Computed values

We ran r2SCAN on ordered Ba<sub>0.5</sub>Ca<sub>0.5</sub>Mg (P4/mmm) and found that its atomic volume is 36 A^3/atom.
When Rh<sub>3</sub>GdH<sub>4</sub> (Pm-3n) is calculated with r2SCAN, the shear modulus is 45 GPa and the Young modulus is 125 GPa.
When rubidium monofluorophosphate (Rb<sub>2</sub>PO<sub>3</sub>F) (Pnma) is calculated with r2SCAN, the atomic volume is 18 A^3/atom. Measurements on Rb2PO3F (Pnma) find a volume of 18.15 Å³/atom (290 K, diffraction).
We ran PBE on CuSrSb (P6<sub>3</sub>/mmc) and found that its net magnetic moment μ is 0.0 μB/atom.
We ran r2SCAN+rVV10 on MnVTe2 (R-3m) and found that its net magnetic moment μ is 0.0 μB/atom.
We ran r2SCAN on LaMnFeSi2 (I-4m2) and found that its crystallographic density D<sub>x</sub> is 5.74 g/cc, its energy above the lowest-energy combination of other phases is 24 meV/atom, its cohesion energy is 4.78 eV atom⁻¹ and its D(E<sub>F</sub>) is 0.20 per eV per atom.
We ran a calculation of effective masses (r2SCAN on LDA's structure, without spin-orbit coupling) on CaGeN<sub>2</sub> (Pna2<sub>1</sub>) and found that its effective electron mass m<sub>n</sub>* in the direction of lowest mass is 0.31 m0, its maximum directional electron effective mass is 0.43 m0, its electron effective mass for density of states calculations is 0.35 m0, its interband spacing to the next-higher band at the electron band edge is 0.88 eV, its minimum energy separation to the next conduction band for states near the CBM is 0.60 eV and its ⟨m<sub>h</sub>*⟩ is 2.95 m0.
When LaTeBr (P4/nmm) is calculated with r2SCAN+D4, the atomic volume is 31 A^3/atom.